When monolayer MoSSe (S side down) on Mg(0001) is calculated with r2SCAN+rVV10, the unrelaxed separation energy per unit area is 0.708 J/m2, the interface distance d is 2.61 Å and the WF of the contact is 3.82 eV.
We ran PBEsol on the Mo_{Ta} defect in cubic BRu3Ta (No. 221) (1-in-8 replacement) and found that its near-Fermi-level density of states (DOS, window half-width ≈ 0.4 eV) is 0.334 states/eV per atom.
We ran r2SCAN on a-Ni-Ti (35 at.% Ti, balance Ni) (remark: a learned potential made the glass; some cells are partly ordered; this method failed its lab check) and found that its total thermal conductivity at 100 K is 1.93 W/(m·K), its total thermal conductivity at 150 K is 2.72 W/(m·K), its total thermal conductivity at 200 K is 3.44 W/(m·K), its total thermal conductivity at 250 K is 4.13 W/(m·K), its total thermal conductivity at 400 K is 6.15 W/(m·K) and its total thermal conductivity at 500 K is 7.47 W/(m·K).
When orthorhombic CuNaSe (No. 62) is calculated with r2SCAN, the cell volume per atom is 24.8 A^3/atom. In experiments on CuNaSe (P4/nmm), the volume is 19.11 Å³/atom (diffraction).
When trigonal HfSn2Te6 (No. 164) (+2% equibiaxial strain in (0001)) is calculated with rVV10, the cell volume per atom is 33.2 A^3/atom.
We ran r2SCAN on tetragonal GaMnPd5 (No. 123) and found that its cell volume per atom is 15.6 A^3/atom.
When monoclinic NpO6Rb2Y2 (No. 12) is calculated with r2SCAN+U, the average Bader charge of Rb is 0.84 e, the average Bader charge of Y is 2.18 e, the average Bader charge of Np is 2.42 e and the average Bader charge of O is -1.41 e.
When monoclinic Bi4Ca2Sc3 (No. 14) is calculated with r2SCAN+rVV10, the elastic constant C46 is 2.4 GPa.
We ran r2SCAN on Y6In3O2 (I4/mmm) and found that its ρ_a(300 K) is 53 μΩ cm and its resistivity ρ_c at T = 300 K is 560 μΩ cm.
When tetragonal iron(II) oxide (No. 131) is calculated with r2SCAN+U, the cell volume per atom is 12.3 A^3/atom. Experimentally, FeO (R-3m) has a volume of 10.05 Å³/atom (10 K, diffraction).
When a monoclinic bismuth disulfide(100) slab (No. 4) (S-terminated, with S and BiS beneath) is calculated with r2SCAN+rVV10, the energy of filled surface states above the top of the valence band is 0.14 eV and the azimuthally averaged tensile surface stress is 0.0 N/m.
We ran r2SCAN on TiMnCu4Zn2 (P4/mmm) (remark: metallic, and in good metals electrons carry most of the heat) and found that its K/μ is 2.67, its longitudinal acoustic velocity is 5.05 km s⁻¹, its shear sound velocity is 2.52 km s⁻¹, its average acoustic velocity is 2.83 km s⁻¹, its Debye temperature (Θ_D) is 359 K and its minimum lattice thermal conductivity κ_min is 1.0 W/(m·K).